First-principles data

Sn2Mo3Ti (space group P4/mbm, #127)
functional: r2SCAN meta-GGA
energy of formation: 0.0 eV per atom

melilite-type ZnSr2Ge2O7
functional: r2SCAN meta-GGA
volume: 15 Å³ per atom
measured: volume = 14.75 Å³/atom (diffraction)

BaNiSn (space group C2/m)
functional: r2SCAN meta-GGA
elastic constant (C11): 44.6 GPa
elastic constant (C12): 20.8 GPa
elastic constant (C13): 11.5 GPa
elastic constant (C22): 108 GPa
elastic constant (C23): 22.2 GPa
elastic constant (C33): 51.7 GPa

WTa (space group Cmmm, #65)
functional: r2SCAN meta-GGA
resistivity rise at 300 K: 0.36 % per K
resistivity at 77 K: 1.1 μΩ cm
resistivity of 8nm wire along best of three axes at 300 K: 15 μΩ cm
current weighted mean free path at 300 K: 10 nm
Drude lifetime at 300 K: 11 fs
electronic thermal conductivity by Wiedemann Franz at 300 K: 96 W/(m K)

LaCaSe2 (space group I4_1/amd, #141)
functional: r²SCAN+rVV10
electrons per atom (filled shells, La 5d): 2.2
electrons per atom (filled shells, La 4f): 0.2
band centre from the Fermi level (filled shells, La 4f): -2.99 eV
electrons per atom (filled shells, Se 4p): 4.9
band centre from the Fermi level (filled shells, Se 4p): -4.36 eV

tellurantimony (antimony tritelluride)
functional: r²SCAN+rVV10
zero point swelling: 0.26 % of volume
volume at 300 K: 33.31 Å³/atom
density at 300 K: 6.24 g/cm³
static bulk modulus: 29 GPa
bulk modulus at 0 K: 28 GPa
bulk modulus at 300 K: 25 GPa
measured: volume = 31.24 Å³/atom (diffraction), density = 6.5 g/cm³ (300 K), bulk modulus = 40 GPa (equation of state with B' = 4.0)

ScYSb2 (space group P-3m1, #164), neutral Y-site vacancy, supercell of 36 atoms
functional: r2SCAN meta-GGA
density of states within about 0.4 eV of the Fermi level: 0.247 states/eV per atom

Sr2ZnSi2O7 (distrontium zinc disilicate) (space group P-42_1m, #113)
functional: r²SCAN with HSE06 band edges
remark: only lower bounds
n type limit below conduction band: 0.73 eV

NpAgCl6 (space group R-3, #148)
functional: r²SCAN+rVV10
calculated least direct gap: 0.58 eV

calcite-type gallium orthoborate
functional: r2SCAN meta-GGA
energy of formation: -2.3 eV per atom

rutile magnesium difluoride (space group P4_2/mnm, #136), Cu interstitial defect
functional: HSE06 hybrid DFT
transition level above valence band (+2/+1): 3.48 eV
transition level below conduction band (+2/+1): 5.99 eV
transition level above valence band (+1/0): 7.84 eV
transition level below conduction band (+1/0): 1.64 eV
transition level above valence band (0/-1): 7.89 eV
transition level below conduction band (0/-1): 1.59 eV

Al2CS (space group R-3m, #166)
functional: derived from diffusion Monte Carlo on cohesion (with LDA's fixed nodes) and from the RPA on formation and cohesion (on r²SCAN's orbitals)
shortfall of the RPA's cohesive energy: 0.27 eV per atom

Rh3S4 (space group Fd-3m, #227)
functional: HSE06 hybrid DFT
calculated least direct gap: 0.60 eV

orthorhombic tin(II) tungstate
functional: r2SCAN meta-GGA
lattice thermal conductivity in its best direction at 300 K by the Boltzmann equation in r2SCAN: 1.90 W/(m K)

La3AuGe3 (space group Imm2)
functional: r2SCAN meta-GGA
plasma frequency: 1.84 eV
rms Fermi velocity: 3.03 ×10⁵ m/s
resistivity times mean free path: 48.3 ×10⁻¹⁶ Ω m²
lowest plasma frequency: 0.48 eV
highest plasma frequency: 2.80 eV
resistivity times mean free path along best axis: 22.6 ×10⁻¹⁶ Ω m²

half-Heusler YPdSb (space group F-43m)
functional: r²SCAN+rVV10
volume: 23 Å³ per atom

GaZnHfSc (space group P4mm, #99)
functional: r2SCAN meta-GGA
permittivity at 633 nm (ε1): -1.9
permittivity at 633 nm (ε2): 33

wurtzite aluminium nitride, complex formed by a N-site vacancy and a Si dopant on an Al site
functional: PBE0
remark: Si_Al–v_N(+4) may not be converged
binding energy (positive if they attract) (Si_Al(+1) + v_N(+3) → Si_Al–v_N(+4)): -1.61 eV

InRu6Ti5 (space group Immm, #71)
functional: r2SCAN meta-GGA
energy of formation: -0.7 eV per atom

Al3Fe2 (space group P-3m1, #164)
functional: TASK
remark: not the ground state
density of states within about 0.2 eV of the Fermi level: 0.319 states/eV per atom
spin polarisation near the Fermi level: -40.38 %
largest spin moment on one atom: 2.435 μB

MoSrF6 (space group P-1, #2)
functional: r²SCAN+U
remark: without LO-TO splitting
top optical phonon: 619 cm⁻¹

MgRb4P2 (space group R-3m, #166)
functional: PET-MAD-S 1.6 (machine-learned potential)
lowest optical phonon at the zone centre (negative if imaginary): 37.49 cm⁻¹
mean lattice thermal conductivity at 300 K: 0.612 W/(m K)
lattice thermal conductivity across the c axis at 300 K: 0.674 W/(m K)
lattice thermal conductivity along the c axis at 300 K: 0.486 W/(m K)
mean lattice thermal conductivity at 300 K with a single isotope of each element: 0.613 W/(m K)

Cu6SnMoS8 (space group F-43m)
functional: HSE06 hybrid DFT
volume: 20 Å³ per atom

VTl3Se4 (space group I-43m, #217)
functional: r²SCAN+rVV10
electrons per atom (filled shells, Tl 6s): 1.8
band centre from the valence band top (filled shells, Tl 6s): -3.96 eV
electrons per atom (filled shells, Tl 6p): 1.0
electrons per atom (filled shells, V 3d): 3.7
band centre from the valence band top (filled shells, V 3d): -1.56 eV
electrons per atom (filled shells, Se 4p): 4.4